Calculated properties

compound; space group; case; functional; remark; result; observed
LaZr2Si4; No. 71; -; r2SCAN; -; "plasma energy 3.68 eV; rms electron group velocity at EF 5.07 ×10⁵ m/s; bulk resistivity × electron mean free path 19.8 ×10⁻¹⁶ Ω m²; minimum plasma frequency 3.31 eV; maximum plasma frequency 4.20 eV; resistivity × MFP along the best axis 15.9 ×10⁻¹⁶ Ω m²"; -
LuAsSe; No. 62; -; r2SCAN + spin-orbit coupling; The undoped crystal's own electrons and holes change the coefficient by 10 μV/K or more up to 10¹⁹ per cm³ at 300 K, up to 10²⁰ at 600 K and up to 10²⁰ at 900 K, and the second set's often at heavier doping and lower temperature too. Those values, of which some even have their sign reversed, hang on the gap, and on giving electrons and holes the same relaxation time. r2SCAN usually makes a gap too narrow; "thermopower S (undoped, T = 300 K) -40 uV/K; thermopower S (undoped, T = 600 K) -79 uV/K; thermopower S (undoped, T = 900 K) -107 uV/K"; -
ZrSiO4 glass; -; N-on-O substitution (NO), mean of the individual site values; HSE06; "this method missed its lab check; a learned potential made the glass; only 1 of 6 sites gave a value"; "vertical transition level (+1 → 0) relative to the valence band maximum 3.36 eV; E_CBM − ε_vert(+1→0) 1.98 eV"; -
ReSnTeS2Se; No. 8; -; HSE06; -; average DOS within approximately ±0.4 eV of the Fermi level 0.276 states/eV per atom; -
Pb2Zn3SeTe4; Immm; -; PBEsol; -; average DOS within approximately ±0.2 eV of the Fermi level 0.297 states/eV per atom; -
SrPb2O2Cl2; C2/m; neutral Pb-on-Sr antisite, 28-atom cell, from the pure elements; r2SCAN+rVV10; -; energy of formation 4.28 eV; -
Mg(BF4)2; No. 126; -; r2SCAN; -; net magnetic moment μ 0.00 μ_B/atom; -
La2Mg15In2; No. 166; -; r2SCAN; -; "modulus of the indium nuclear quadrupole coupling e²Qq/h 59.2 MHz; highest NQR transition frequency for In 9.87 MHz"; -
LaAu2Ga3; C2/m; -; r2SCAN; -; maximum ρλ over the transport axes 26.1 ×10⁻¹⁶ Ω m²; -
InZrTe; No. 139; -; r2SCAN; -; atomic volume 24.2 Å³ per atom; -
NaAg2Np3S8; No. 160; -; HSE06; -; calculated minimum vertical gap between the valence and conduction bands 0.12 eV; -
Fe6C; No. 164; -; r2SCAN; -; "maximum atomic magnetic moment μ_max 2.57 μB; magnetic polarization J 2.33 T; magnitude of the spin polarisation P at the Fermi energy 49 %; energy advantage of parallel spin alignment over the best alternative arrangement 91 meV per magnetic atom"; -
LaCuO2; No. 194; -; PBEsol+U; without LO-TO splitting; top zone-centre optical mode 698 cm-1; LaCuO2 (3-layer polytype, R-3m): highest zone-centre phonon = 652 cm⁻¹ (powder, Raman)
BaAl4O7; No. 62; -; r2SCAN; -; "max. phonon frequency 985 cm-1; highest longitudinal-optic mode frequency at the Brillouin zone centre 985 cm-1; average phonon frequency 451 cm-1; ΘD from the first moment of the phonon DOS 865 K; largest phonon DOS gap 17 cm-1; E_ZPE 83.9 meV per atom"; -
HoCuSb2; P4/nmm; -; r2SCAN; -; "interband ε2 at 0.5 eV 21; interband ε2 at 0.75 eV 19; interband ε2 at 1 eV 17; interband ε2 at 1.25 eV 15; interband ε2 at 1.5 eV 16; interband ε2 at 2 eV 16"; -
CdSnSe2; No. 123; using the CdHgSe2 cell parameters; PBEsol; without LO-TO splitting; top zone-centre optical mode 160 cm-1; -
CaNiP2O7; No. 14; -; HSE06; -; calculated electronic band gap 5.62 eV; -
gamma′-Pt3Al; -; -; r2SCAN; -; "calculated density 17.28 g/cm^3; energy relative to the most stable decomposition products 17 meV per atom; cohesive energy per atom 5.88 eV/atom; DOS at the Fermi level 0.69 per eV per atom"; Pt3Al (phase not stated): density = 17.453 g/cm³ (X-ray)
Bi2CoSnO6; P21/c; -; r2SCAN+U+rVV10; -; atomic volume 13.1 Å³ per atom; -
Au2HfAl; Fm-3m; -; r2SCAN; -; "gold 5d occupation number per atom 9.5; EF-referenced center of mass of the occupied Au 5d partial DOS -5.87 eV; hafnium 5d occupation number per atom 3.2; EF-referenced center of mass of the occupied Hf 5d partial DOS -3.55 eV; aluminum 3p occupation number per atom 2.6; EF-referenced center of mass of the occupied Al 3p partial DOS -4.14 eV"; -
amorphous In56Zn20Mg19Ga5 oxide; -; -; r2SCAN+rVV10; a learned potential made the glass; "⟨Z*⟩ of Ga 2.82 e; ⟨Z*⟩ of In 3.18 e; ⟨Z*⟩ of Mg 2.05 e; ⟨Z*⟩ of O -2.10 e; ⟨Z*⟩ of Zn 2.08 e"; -
Pt2ZnAl2; No. 164; -; r2SCAN; -; density of states at the Fermi energy 0.29 per eV per atom; -
Ta2Ni9Sn; No. 123; -; r2SCAN; -; "electric field gradient Vzz at Ta 0.67 ×10²¹ V/m²; (Vxx − Vyy)/Vzz at the Ta site 0.00; modulus of the tantalum nuclear quadrupole coupling e²Qq/h 51.5 MHz; highest NQR transition frequency for Ta 11.0 MHz; electric field gradient Vzz at Sn 0.59 ×10²¹ V/m²; (Vxx − Vyy)/Vzz at the Sn site 0.00"; -
film of RuP2(010) (Pnnm) on Mg4Ta2O9(0001) (P-3c1); -; -; r2SCAN+rVV10 with HSE06 band edges; -; "VBO (film relative to the substrate) 0.377 eV; CBO (film relative to the substrate) -4.46 eV"; -
C2H8BiGeNS4; No. 4; -; r2SCAN shifted to the HSE06 gap + spin-orbit coupling; -; "calculated offset of the absorption onset above the band gap 0.10 eV; photon energy at which the direct absorption coefficient reaches 10 μm⁻¹ 2.75 eV; α_dir(589 nm) 0.00 per μm; ideal PCE at 0.5 μm absorber thickness (direct transitions only) 11.3 %"; -
Ba3CaSn2O6; P-3m1; electrons; HSE06 + spin-orbit coupling; -; "thermopower S with 1e+18 carriers/cm³ at 300 K -497 uV/K; thermopower S with 1e+19 carriers/cm³ at 300 K -302 uV/K; thermopower S with 1e+20 carriers/cm³ at 300 K -135 uV/K; thermopower S with 1e+21 carriers/cm³ at 300 K -64 uV/K"; -
Hf2ZrSnS8; C2/m; sheet, 2 layers; rVV10; -; cleaving energy 0.38 J m⁻²; -
wolframite-type ZnMoO4; -; (010)-oriented surface; r2SCAN+U+rVV10; -; surface energy γ 0.62 J m⁻²; -
Sr6RhPt; Amm2; -; r2SCAN+rVV10; -; "monolayer strain on release from the crystal 0.0 %; d_interlayer (bulk) 6.93 Å; closest atomic contact between neighboring layers 4.32 Å"; -
CaMn3Cl8; R-3m; -; r2SCAN+U+rVV10; -; "net magnetisation M of the isolated layer 15 μB per formula unit; monolayer thickness excluding van der Waals radii 2.83 Å; monolayer strain on release from the crystal -0.2 %; d_interlayer (bulk) 5.80 Å; closest atomic contact between neighboring layers 3.64 Å"; -
CuZn2GaTe4; No. 121; (101)-oriented surface, outermost layer a half-occupied layer of Cu, subsurface Te; r2SCAN+rVV10; -; scalar surface stress ½ Tr f (positive if tensile) 0.0 N/m; -
La3Se4; I-43d; -; MS2; -; "compressional wave velocity vp 4.04 km/s; shear wave velocity 2.04 km/s; ΘD 229 K"; Debye temperature = 195 K (calorimetric)